Simulation summary

Ta2MoN3 (R32), +2% uniaxial strain along [0001], other dimensions held
functional: HSE06
calculated E<sub>g</sub>: 0.0 eV

Tb<sub>3</sub>NTe<sub>3</sub> (P2<sub>1</sub>/c)
functional: HSE06
remark: 4f levels left out
calculated E<sub>g</sub>: 1.7 eV

LiTaO2 (P63/mmc)
functional: HSE06
calculated E<sub>g</sub>: 2.7 eV

Cd3ZnSe4 (P-43m)
functional: r²SCAN
calculated E<sub>g</sub>: 1.2 eV

TlZn<sub>2</sub>I<sub>5</sub> (C2)
functional: HSE06
calculated E<sub>g</sub>: 4.1 eV

Ba<sub>2</sub>Ta<sub>2</sub>Se<sub>2</sub>OF<sub>2</sub> (I4/mmm)
functional: LDA
calculated E<sub>g</sub>: 0.0 eV

SrZn<sub>2</sub>PbTe<sub>4</sub> (P2/m)
functional: PBEsol
calculated E<sub>g</sub>: 0.0 eV

KMn(HCO<sub>2</sub>)<sub>3</sub> (C2/c)
functional: HSE06
calculated E<sub>g</sub>: 5.1 eV

Ca<sub>5</sub>Zn<sub>4</sub>In (P4/mmm)
functional: r²SCAN
calculated E<sub>g</sub>: 0.0 eV

SrMgAsBr (P4/nmm)
functional: PBE0-1/3
calculated E<sub>g</sub>: 3.3 eV

ε-InSe (P-6m2), sheet, 1 layer
functional: optB88-vdW
calculated E<sub>g</sub>: 1.5 eV
expt.: InSe (P-6m2): optical gap 1.9 eV (film, 2 layers, 300 K, photoluminescence)

C<sub>16</sub>H<sub>14</sub>CdN<sub>6</sub>S<sub>4</sub> (P-1)
functional: HSE06
calculated E<sub>g</sub>: 3.4 eV

C<sub>12</sub>H<sub>17</sub>KO (P2<sub>1</sub>)
functional: HSE06
calculated E<sub>g</sub>: 3.9 eV

Na2[B(OH)4]Cl (P4/nmm)
functional: r2SCAN+rVV10
calculated E<sub>g</sub>: 5.5 eV

Si<sub>4</sub>C<sub>3</sub>Ge (Pmm2)
functional: r²SCAN
calculated E<sub>g</sub>: 0.0 eV

Y<sub>5</sub>As<sub>2</sub>O<sub>10</sub>Br (C2/m)
functional: HSE06
calculated E<sub>g</sub>: 4.1 eV

Ba<sub>3</sub>Ag<sub>3</sub>AuIn<sub>2</sub> (Cm), +1% biaxial strain parallel to (100)
functional: HSE06
calculated E<sub>g</sub>: 0.0 eV

Np<sub>2</sub>ONS (P3m1)
functional: HSE06
calculated E<sub>g</sub>: 1.1 eV

LuZr<sub>3</sub> (P4/mmm)
functional: HSE06
calculated E<sub>g</sub>: 0.0 eV

UTe2Br2 (P-1, triclinic)
functional: r2SCAN+rVV10
calculated E<sub>g</sub>: 0.8 eV

ScTa2O6 (P321)
functional: HSE06
calculated E<sub>g</sub>: 0.0 eV

K<sub>2</sub>Tl<sub>2</sub>PbCl<sub>6</sub> (C2/m)
functional: r2SCAN+rVV10
calculated E<sub>g</sub>: 3.6 eV

SnSb<sub>2</sub>F<sub>8</sub> (C2/m)
functional: HSE06
calculated E<sub>g</sub>: 4.4 eV

Pd<sub>5</sub>HgS (P4/mmm)
functional: HSE06
calculated E<sub>g</sub>: 0.0 eV